Computed values

## Ta4CN3 in Pm-3m
r2SCAN results
E_above_hull: 284 meV/atom
atomisation energy per atom: 7.63 eV per atom
DOS at the Fermi level: 0.39 per eV per atom
bare electronic specific heat coefficient γ: 7.36 mJ/(mol K²)
volumetric mass density: 15.04 g/cm³
E_form (SOC): -0.896 eV per atom

## CrSn3Se6 in R3
r2SCAN+rVV10 results
E_above_hull: 105 meV/atom
atomisation energy per atom: 3.48 eV per atom
DOS at the Fermi level: 0.34 per eV per atom
bare electronic specific heat coefficient γ: 8.0 mJ/(mol K²)
volumetric mass density: 5.75 g/cm³
E_form (SOC): -0.442 eV per atom

## a-Ge44Sb24Se32
r2SCAN+rVV10 results
remark: a learned potential made the glass
vibrational contribution to the entropy at 300 K: 4.92 k_B per atom
E_ZPE: 25.5 meV/atom

## Ca2ScGaO in P4/mmm
r2SCAN results
E_above_hull: 81 meV/atom
atomisation energy per atom: 4.28 eV per atom
DOS at the Fermi level: 0.15 per eV per atom
bare electronic specific heat coefficient γ: 1.75 mJ/(mol K²)
volumetric mass density: 3.57 g/cm³

## Ta4CoCu in P4/mcc
r2SCAN results
E_above_hull: 17 meV/atom
atomisation energy per atom: 6.82 eV per atom
DOS at the Fermi level: 1.00 per eV per atom
bare electronic specific heat coefficient γ: 14.10 mJ/(mol K²)
volumetric mass density: 14.96 g/cm³
E_form (SOC): -0.088 eV per atom

## MgAgSb in F-43m
PET-OMAD-S (machine-learned potential) results
average linear thermal expansion coefficient at 300 K: 19.91 10⁻⁶/K
mode-averaged Grüneisen parameter at T = 300 K: 2.088
molar heat capacity at constant pressure and 300 K: 74.82 J/(mol K)
standard entropy at 298.15 K: 121.65 J/(mol K)
lab value: linear thermal expansion coefficient 21 10⁻⁶/K (300 to 693 K, high-temperature powder X-ray diffraction)

## Ta3Rh5 in Cmmm
r2SCAN results
E_above_hull: 39 meV/atom
atomisation energy per atom: 6.95 eV per atom
DOS at the Fermi level: 0.68 per eV per atom
bare electronic specific heat coefficient γ: 12.88 mJ/(mol K²)
volumetric mass density: 14.44 g/cm³
E_form (SOC): -0.572 eV per atom

## AgHgZnInSeS3 in P1
a learned potential, harmonic, on a structure that the potential relaxed and DFT didn't results
MLIP ratio of the top to the bottom of the first phonon gap (1 if gapless): 1.06
ZPE (MLIP): 31.7 meV/atom
MLIP vibrational entropy S_vib at 298 K: 302.4 J/(mol K)

## Co3Pd in Pm-3m
PBEsol+DMFT results
Sommerfeld parameter γ: 121.88 mJ/(mol K²)

## DyNi4As2 in P4_2/mnm
r2SCAN results
E_above_hull: 5 meV/atom
DOS at the Fermi level: 0.72 per eV per atom
bare electronic specific heat coefficient γ: 11.83 mJ/(mol K²)
volumetric mass density: 9.40 g/cm³

## PbTiO3 in P2/c
r2SCAN, harmonic results
band-edge frequency ratio f_upper/f_lower of the first phononic bandgap calculated with r2SCAN (1 if no gap exists): 1.32
zero-point vibrational energy (ZPVE) from the r2SCAN meta-GGA: 59.0 meV/atom
S_vib(298 K, r2SCAN): 132.5 J/(mol K)
lab value: PbTiO3 (P4mm): standard entropy 112 J/(mol K) (298 K)

## rock-salt TiN in Fm-3m
r2SCAN results
average linear thermal expansion coefficient at 300 K: 6.564 10⁻⁶/K
mode-averaged Grüneisen parameter at T = 300 K: 1.799
molar heat capacity at constant pressure and 300 K: 37.52 J/(mol K)
standard entropy at 298.15 K: 29.98 J/(mol K)
lab value: linear thermal expansion coefficient 9.35 10⁻⁶/K (cubic), heat capacity 38.8 J/(mol K) (ceramic, 273 K), standard entropy 7.24 cal/(mol K) (NaCl type, 298 K)